Calculated properties

At the PET-OMAD-S (machine-learned potential) level, ordered Cd$_{0.5}$Zn$_{0.5}$S [P3m1, #156] shows a lowest optical phonon at the zone centre (negative if imaginary) of 53.32 cm⁻¹, a mean linear thermal expansion coefficient at 300 K of 5.390 10⁻⁶/K, a thermal expansion coefficient across the c axis at 300 K of 5.692 10⁻⁶/K, a thermal expansion coefficient along the c axis at 300 K of 4.787 10⁻⁶/K, a mean Grüneisen parameter at 300 K of 0.611 and a heat capacity at constant pressure at 300 K of 45.94 J/(mol K).
At the PET-OMAD-S (machine-learned potential) level, delafossite CuGaO$_{2}$ [R$\bar{3}$m, #166] shows a lowest optical phonon at the zone centre (negative if imaginary) of 121.2 cm⁻¹, a mean linear thermal expansion coefficient at 300 K of 7.290 10⁻⁶/K, a thermal expansion coefficient across the c axis at 300 K of 10.87 10⁻⁶/K, a thermal expansion coefficient along the c axis at 300 K of 0.127 10⁻⁶/K, a mean Grüneisen parameter at 300 K of 1.131 and a heat capacity at constant pressure at 300 K of 78.56 J/(mol K).
According to PET-OMAD-S (machine-learned potential), alpha-GaF$_{3}$ has a lowest optical phonon at the zone centre (negative if imaginary) of 129.5 cm⁻¹, a mean linear thermal expansion coefficient at 300 K of 22.87 10⁻⁶/K, a thermal expansion coefficient across the c axis at 300 K of 35.41 10⁻⁶/K, a thermal expansion coefficient along the c axis at 300 K of -2.187 10⁻⁶/K, a mean Grüneisen parameter at 300 K of 0.745 and a heat capacity at constant pressure at 300 K of 83.68 J/(mol K). Experiment gives it a heat capacity of 89.01 J/(mol K) (298 K).
According to PET-OMAD-S (machine-learned potential), beryllium chloride (BeCl$_{2}$) [P3$_{1}$21, #152] has a lowest optical phonon at the zone centre (negative if imaginary) of 51.02 cm⁻¹, a mean linear thermal expansion coefficient at 300 K of 22.97 10⁻⁶/K, a thermal expansion coefficient across the c axis at 300 K of 30.57 10⁻⁶/K, a thermal expansion coefficient along the c axis at 300 K of 7.779 10⁻⁶/K, a mean Grüneisen parameter at 300 K of 0.856 and a heat capacity at constant pressure at 300 K of 62.97 J/(mol K). In the lab, BeCl2 (phase not stated) shows a heat capacity of 62.4 J/(mol K) (298 K).
At the DFT (PBE) level, fluorite-type CuAl$_{2}$ shows a lowest optical phonon at the zone centre (negative if imaginary) of 254.6 cm⁻¹, a mean linear thermal expansion coefficient at 300 K of 12.81 10⁻⁶/K, a mean Grüneisen parameter at 300 K of 1.581, a heat capacity at constant pressure at 300 K of 69.69 J/(mol K) and an entropy at 298.15 K of 79.41 J/(mol K). As measured, CuAl2 (I4/mcm) has a linear thermal expansion coefficient of 16.1 10⁻⁶/K and a heat capacity of 73.56 J/(mol K) (290 to 373 K, mean over 17-100 C).
According to DFT (PBEsol), omega-Zr has a lowest optical phonon at the zone centre (negative if imaginary) of 66.64 cm⁻¹, a mean linear thermal expansion coefficient at 300 K of 6.976 10⁻⁶/K, a thermal expansion coefficient across the c axis at 300 K of 10.27 10⁻⁶/K, a thermal expansion coefficient along the c axis at 300 K of 0.397 10⁻⁶/K, a mean Grüneisen parameter at 300 K of 1.152 and a heat capacity at constant pressure at 300 K of 24.94 J/(mol K). As measured, Zr (P63/mmc) has a Grüneisen parameter of 0.77 (at normal volume (V/V0 = 1)). As measured, Zr (hcp, P63/mmc) has a linear thermal expansion coefficient of 5.9 10⁻⁶/K (293 to 313 K). As measured, Zr (α, P63/mmc) has a linear thermal expansion coefficient of 5.7 10⁻⁶/K (single crystal, in the basal plane), a linear thermal expansion coefficient of 6.96 10⁻⁶/K (along c) and a heat capacity of 6.06 cal/(mol K) (298 K).
At the DFT (PBEsol) level, L12 HfAl3 [Pm-3m] shows a lowest optical phonon at the zone centre (negative if imaginary) of 199.6 cm⁻¹, a mean linear thermal expansion coefficient at 300 K of 11.37 10⁻⁶/K, a mean Grüneisen parameter at 300 K of 1.664, a heat capacity at constant pressure at 300 K of 92.68 J/(mol K) and an entropy at 298.15 K of 108.04 J/(mol K).
At the PET-OMAD-S (machine-learned potential) level, LuNi2 Laves phase [Fd-3m] shows a lowest optical phonon at the zone centre (negative if imaginary) of 107.0 cm⁻¹, a mean linear thermal expansion coefficient at 300 K of 12.22 10⁻⁶/K, a mean Grüneisen parameter at 300 K of 1.758, a heat capacity at constant pressure at 300 K of 72.54 J/(mol K) and an entropy at 298.15 K of 107.22 J/(mol K).
According to PET-OMAD-S (machine-learned potential), hexagonal TiB$_{2}$ (under 7.5 GPa pressure) has a lowest optical phonon at the zone centre (negative if imaginary) of 523.2 cm⁻¹, a mean linear thermal expansion coefficient at 300 K of 5.110 10⁻⁶/K, a thermal expansion coefficient across the c axis at 300 K of 2.306 10⁻⁶/K, a thermal expansion coefficient along the c axis at 300 K of 10.72 10⁻⁶/K, a mean Grüneisen parameter at 300 K of 1.413 and a heat capacity at constant pressure at 300 K of 42.96 J/(mol K). Measurements on TiB2 (P6/mmm) at ambient pressure find a linear thermal expansion coefficient of 8.28 10⁻⁶/K, a linear thermal expansion coefficient of 6.63 10⁻⁶/K (polycrystal, in the basal plane, 298 to 1023 K, high-temperature X-ray diffraction), a linear thermal expansion coefficient of 8.65 10⁻⁶/K (polycrystal, along c, 298 to 1023 K, high-temperature X-ray diffraction) and a heat capacity of 10.57 cal/(mol K) (293 K).
At the DFT (PBEsol) level, CuAu-ordered In$_{0.5}$Ga$_{0.5}$Sb shows a lowest optical phonon at the zone centre (negative if imaginary) of 42.12 cm⁻¹, a mean linear thermal expansion coefficient at 300 K of 5.898 10⁻⁶/K, a mean Grüneisen parameter at 300 K of 0.652, a heat capacity at constant pressure at 300 K of 48.20 J/(mol K) and an entropy at 298.15 K of 83.74 J/(mol K).
At the PET-OMAD-S (machine-learned potential) level, YB$_{2}$C$_{2}$ [P4/mbm, #127] shows a lowest optical phonon at the zone centre (negative if imaginary) of 151.1 cm⁻¹, a mean linear thermal expansion coefficient at 300 K of 6.813 10⁻⁶/K, a mean Grüneisen parameter at 300 K of 1.393, a heat capacity at constant pressure at 300 K of 72.20 J/(mol K) and an entropy at 298.15 K of 60.50 J/(mol K).
According to DFT (PBEsol), AlB2-type HfB$_{2}$ [P6/mmm, #191] (under 10 GPa pressure) has a lowest optical phonon at the zone centre (negative if imaginary) of 472.9 cm⁻¹, a mean linear thermal expansion coefficient at 300 K of 3.962 10⁻⁶/K, a thermal expansion coefficient across the c axis at 300 K of 3.275 10⁻⁶/K, a thermal expansion coefficient along the c axis at 300 K of 5.338 10⁻⁶/K, a mean Grüneisen parameter at 300 K of 1.312 and a heat capacity at constant pressure at 300 K of 46.77 J/(mol K). Experimentally, HfB2 (AlB2 type, P6/mmm) at ambient pressure has a linear thermal expansion coefficient of 5.5 10⁻⁶/K (298 to 1273 K). Experimentally, HfB2 (P6/mmm) at ambient pressure has a linear thermal expansion coefficient of 6.39 10⁻⁶/K (polycrystal, in the basal plane, 298 to 1023 K, high-temperature X-ray diffraction), a linear thermal expansion coefficient of 6.81 10⁻⁶/K (polycrystal, along c, 298 to 1023 K, high-temperature X-ray diffraction) and a heat capacity of 11.89 cal/(mol K) (293 K).
At the DFT (PBEsol) level, intermetallic VZn$_{3}$ [Pm$\bar{3}$m, #221] (under 2 GPa pressure) shows a lowest optical phonon at the zone centre (negative if imaginary) of 166.2 cm⁻¹, a mean linear thermal expansion coefficient at 300 K of 11.57 10⁻⁶/K, a mean Grüneisen parameter at 300 K of 1.684, a heat capacity at constant pressure at 300 K of 95.96 J/(mol K) and an entropy at 298.15 K of 120.68 J/(mol K).
According to DFT (PBEsol), cubic SrF$_{2}$ has a lowest optical phonon at the zone centre (negative if imaginary) of 213.1 cm⁻¹, a mean linear thermal expansion coefficient at 300 K of 18.35 10⁻⁶/K, a mean Grüneisen parameter at 300 K of 1.699, a heat capacity at constant pressure at 300 K of 69.96 J/(mol K) and an entropy at 298.15 K of 82.59 J/(mol K). In experiments on it, the linear thermal expansion coefficient is 18.4 10⁻⁶/K (fluorite, 300 K), the Grüneisen parameter is 1.604 (fluorite, 300 K), the heat capacity is 69.99 J/(mol K) (298.15 K, evaluated compilation) and the standard entropy is 82.13 J/(mol K) (298 K).
According to DFT (PBEsol), Heusler MgNi$_{2}$In has a lowest optical phonon at the zone centre (negative if imaginary) of 138.9 cm⁻¹, a mean linear thermal expansion coefficient at 300 K of 14.61 10⁻⁶/K, a mean Grüneisen parameter at 300 K of 1.923, a heat capacity at constant pressure at 300 K of 97.32 J/(mol K) and an entropy at 298.15 K of 132.08 J/(mol K).
According to PET-OMAD-S (machine-learned potential), TiAl [P-3m1] has a lowest optical phonon at the zone centre (negative if imaginary) of 106.3 cm⁻¹, a mean linear thermal expansion coefficient at 300 K of -0.326 10⁻⁶/K, a thermal expansion coefficient across the c axis at 300 K of -16.28 10⁻⁶/K, a thermal expansion coefficient along the c axis at 300 K of 31.58 10⁻⁶/K, a mean Grüneisen parameter at 300 K of -0.038 and a heat capacity at constant pressure at 300 K of 45.86 J/(mol K). Experiment gives TiAl (P4/mmm) a linear thermal expansion coefficient of 11.43 10⁻⁶/K (293 to 1343 K), a linear thermal expansion coefficient of 11 10⁻⁶/K (296 to 1273 K) and a heat capacity of 49.24 J/(mol K) (298 K). Experiment gives TiAl (γ, P4/mmm) a linear thermal expansion coefficient of 11 10⁻⁶/K (polycrystal, 300 K).
At the PET-OMAD-S (machine-learned potential) level, D022 TiAl$_{3}$ (under 3 GPa pressure) shows a lowest optical phonon at the zone centre (negative if imaginary) of 210.7 cm⁻¹, a mean linear thermal expansion coefficient at 300 K of 10.32 10⁻⁶/K, a thermal expansion coefficient across the c axis at 300 K of 9.524 10⁻⁶/K, a thermal expansion coefficient along the c axis at 300 K of 11.92 10⁻⁶/K, a mean Grüneisen parameter at 300 K of 1.479 and a heat capacity at constant pressure at 300 K of 88.36 J/(mol K). Measurements on TiAl3 (I4/mmm) at ambient pressure find a linear thermal expansion coefficient of 13.5 10⁻⁶/K and a linear thermal expansion coefficient of 14 10⁻⁶/K. Measurements on TiAl3 (I4/mmm) at ambient pressure find a linear thermal expansion coefficient of 10.65 10⁻⁶/K (293 to 1143 K) and a heat capacity of 90.48 J/(mol K) (powder, 298.15 K, adiabatic calorimetry).
According to DFT (PBEsol), lithium copper arsenide (Li$_{2}$CuAs) [P6$_{3}$/mmc, #194] has a lowest optical phonon at the zone centre (negative if imaginary) of 59.92 cm⁻¹, a mean linear thermal expansion coefficient at 300 K of 16.96 10⁻⁶/K, a mean Grüneisen parameter at 300 K of 1.082, a heat capacity at constant pressure at 300 K of 90.12 J/(mol K) and an entropy at 298.15 K of 110.40 J/(mol K).
According to PET-OMAD-S (machine-learned potential), yttrium scandium gallium nitride (YScGaN$_{3}$) [P3m1, #156] has a lowest optical phonon at the zone centre (negative if imaginary) of 94.78 cm⁻¹, a mean linear thermal expansion coefficient at 300 K of 11.07 10⁻⁶/K, a thermal expansion coefficient across the c axis at 300 K of 10.73 10⁻⁶/K, a thermal expansion coefficient along the c axis at 300 K of 11.76 10⁻⁶/K, a mean Grüneisen parameter at 300 K of 2.159 and a heat capacity at constant pressure at 300 K of 122.64 J/(mol K).
According to PET-OMAD-S (machine-learned potential), rutile GeO2 [P42/mnm] has a lowest optical phonon at the zone centre (negative if imaginary) of 125.3 cm⁻¹, a mean linear thermal expansion coefficient at 300 K of 5.369 10⁻⁶/K, a thermal expansion coefficient across the c axis at 300 K of 6.976 10⁻⁶/K, a thermal expansion coefficient along the c axis at 300 K of 2.157 10⁻⁶/K, a mean Grüneisen parameter at 300 K of 1.162 and a heat capacity at constant pressure at 300 K of 52.50 J/(mol K). Experimentally, GeO2 (P42/mnm) has a linear thermal expansion coefficient of 4.51 10⁻⁶/K (tetragonal, 300 K, directional average), a linear thermal expansion coefficient of 6.1 10⁻⁶/K (rutile, in the basal plane, 298 K), a linear thermal expansion coefficient of 1.61 10⁻⁶/K (tetragonal, along c, 300 K), a Grüneisen parameter of 1.166 (rutile, 293 K, thermal, from Hill average bulk modulus, ultrasonic pulse) and a heat capacity of 50.166 J/(mol K) (tetragonal, 298 K).
According to PET-OMAD-S (machine-learned potential), B11 ZrAg [P4/nmm] has a lowest optical phonon at the zone centre (negative if imaginary) of 127.4 cm⁻¹, a mean linear thermal expansion coefficient at 300 K of 10.60 10⁻⁶/K, a mean Grüneisen parameter at 300 K of 1.700, a heat capacity at constant pressure at 300 K of 48.78 J/(mol K) and an entropy at 298.15 K of 75.46 J/(mol K).
According to PET-OMAD-S (machine-learned potential), K2Te [Fm-3m] has a lowest optical phonon at the zone centre (negative if imaginary) of 103.1 cm⁻¹, a mean linear thermal expansion coefficient at 300 K of 24.33 10⁻⁶/K, a mean Grüneisen parameter at 300 K of 1.059, a heat capacity at constant pressure at 300 K of 75.33 J/(mol K) and an entropy at 298.15 K of 145.65 J/(mol K).
According to DFT (PBEsol), Cu3Au-type Pt$_{3}$Sn has a lowest optical phonon at the zone centre (negative if imaginary) of 90.84 cm⁻¹, a mean linear thermal expansion coefficient at 300 K of 11.62 10⁻⁶/K, a mean Grüneisen parameter at 300 K of 3.183, a heat capacity at constant pressure at 300 K of 101.28 J/(mol K) and an entropy at 298.15 K of 174.12 J/(mol K).
According to DFT (PBEsol), calcium molybdenum oxide (CaMoO$_{4}$) [I4$_{1}$/amd, #141] has a lowest optical phonon at the zone centre (negative if imaginary) of 69.53 cm⁻¹, a mean linear thermal expansion coefficient at 300 K of 7.947 10⁻⁶/K, a mean Grüneisen parameter at 300 K of 0.864, a heat capacity at constant pressure at 300 K of 115.26 J/(mol K) and an entropy at 298.15 K of 135.96 J/(mol K). Experiment gives CaMoO4 (I41/a) a Grüneisen parameter of 0.884 (293 K, Hill average from single-crystal elastic constants) and a standard entropy of 29.3 cal/(mol K) (298 K). Experiment gives CaMoO4 (scheelite, I41/a) a linear thermal expansion coefficient of 15.9 10⁻⁶/K (polycrystal, 298 to 1123 K, dilatometry). Experiment gives CaMoO4 (tetragonal, I41/a) a heat capacity of 115 J/(mol K).
According to PET-OMAD-S (machine-learned potential), quartz (SiO$_{2}$) [P3$_{2}$21, #154] has a lowest optical phonon at the zone centre (negative if imaginary) of 123.1 cm⁻¹, a mean linear thermal expansion coefficient at 300 K of 5.584 10⁻⁶/K, a thermal expansion coefficient across the c axis at 300 K of 4.726 10⁻⁶/K, a thermal expansion coefficient along the c axis at 300 K of 7.301 10⁻⁶/K, a mean Grüneisen parameter at 300 K of 0.289 and a heat capacity at constant pressure at 300 K of 45.66 J/(mol K). Measurements on it find a linear thermal expansion coefficient of 14 10⁻⁶/K (quartz, quartz sand), a linear thermal expansion coefficient of 13.71 10⁻⁶/K (α-quartz, single crystal, in the basal plane, 293 K), a linear thermal expansion coefficient of 14 10⁻⁶/K (low quartz, along c, 273 to 833 K), a Grüneisen parameter of 0.7 (α, hexagonal, high-temperature value, thermal expansion) and a heat capacity of 44.4 J/(mol K) (298.15 K, evaluated compilation).
According to PET-OMAD-S (machine-learned potential), intermetallic Ta$_{2}$Be [I4/mcm, #140] has a lowest optical phonon at the zone centre (negative if imaginary) of 89.18 cm⁻¹, a mean linear thermal expansion coefficient at 300 K of 7.700 10⁻⁶/K, a mean Grüneisen parameter at 300 K of 1.629, a heat capacity at constant pressure at 300 K of 64.50 J/(mol K) and an entropy at 298.15 K of 86.07 J/(mol K).
At the DFT (PBEsol) level, antifluorite Mg$_{2}$Ge [Fm$\bar{3}$m, #225] shows a lowest optical phonon at the zone centre (negative if imaginary) of 217.4 cm⁻¹, a mean linear thermal expansion coefficient at 300 K of 15.42 10⁻⁶/K, a mean Grüneisen parameter at 300 K of 1.377, a heat capacity at constant pressure at 300 K of 70.65 J/(mol K) and an entropy at 298.15 K of 88.83 J/(mol K). Measurements on Mg2Ge (Fm-3m) find a linear thermal expansion coefficient of 15 10⁻⁶/K (300 K), a Grüneisen parameter of 1.46 (polycrystal, 295 K, macroscopic value from thermal expansion and calorimetry), a heat capacity of 16.62 cal/(mol K) (298 K) and a standard entropy of 20.67 cal/(mol K) (298 K).
According to DFT (PBEsol), blue gold (AuIn$_{2}$) has a lowest optical phonon at the zone centre (negative if imaginary) of 117.2 cm⁻¹, a mean linear thermal expansion coefficient at 300 K of 17.27 10⁻⁶/K, a mean Grüneisen parameter at 300 K of 2.045, a heat capacity at constant pressure at 300 K of 76.50 J/(mol K) and an entropy at 298.15 K of 140.55 J/(mol K).
At the DFT (PBEsol) level, intermetallic ZrCu$_{2}$In [Fm$\bar{3}$m, #225] shows a lowest optical phonon at the zone centre (negative if imaginary) of 135.3 cm⁻¹, a mean linear thermal expansion coefficient at 300 K of 12.20 10⁻⁶/K, a mean Grüneisen parameter at 300 K of 1.932, a heat capacity at constant pressure at 300 K of 98.76 J/(mol K) and an entropy at 298.15 K of 149.56 J/(mol K).
According to DFT (PBEsol), CdBeSSe [P3m1, #156] has a lowest optical phonon at the zone centre (negative if imaginary) of 72.51 cm⁻¹, a mean linear thermal expansion coefficient at 300 K of 7.038 10⁻⁶/K, a thermal expansion coefficient across the c axis at 300 K of 11.37 10⁻⁶/K, a thermal expansion coefficient along the c axis at 300 K of -1.633 10⁻⁶/K, a mean Grüneisen parameter at 300 K of 0.712 and a heat capacity at constant pressure at 300 K of 89.32 J/(mol K).
According to PET-OMAD-S (machine-learned potential), strontium mercury oxide (SrHgO$_{2}$) [R$\bar{3}$m, #166] has a lowest optical phonon at the zone centre (negative if imaginary) of 92.24 cm⁻¹, a mean linear thermal expansion coefficient at 300 K of 9.877 10⁻⁶/K, a thermal expansion coefficient across the c axis at 300 K of 13.70 10⁻⁶/K, a thermal expansion coefficient along the c axis at 300 K of 2.236 10⁻⁶/K, a mean Grüneisen parameter at 300 K of 0.888 and a heat capacity at constant pressure at 300 K of 86.48 J/(mol K).
At the DFT (PBEsol) level, wurtzite BP [P6$_{3}$mc, #186] shows a lowest optical phonon at the zone centre (negative if imaginary) of 209.6 cm⁻¹, a mean linear thermal expansion coefficient at 300 K of 2.793 10⁻⁶/K, a thermal expansion coefficient across the c axis at 300 K of 2.715 10⁻⁶/K, a thermal expansion coefficient along the c axis at 300 K of 2.949 10⁻⁶/K, a mean Grüneisen parameter at 300 K of 0.674 and a heat capacity at constant pressure at 300 K of 29.42 J/(mol K). In the lab, BP (F-43m) shows a linear thermal expansion coefficient of 2.9 10⁻⁶/K (293 K) and a linear thermal expansion coefficient of 3 10⁻⁶/K (300 K). In the lab, BP (zincblende, F-43m) shows a linear thermal expansion coefficient of 3.65 10⁻⁶/K and a heat capacity of 7.5 cal/(mol K).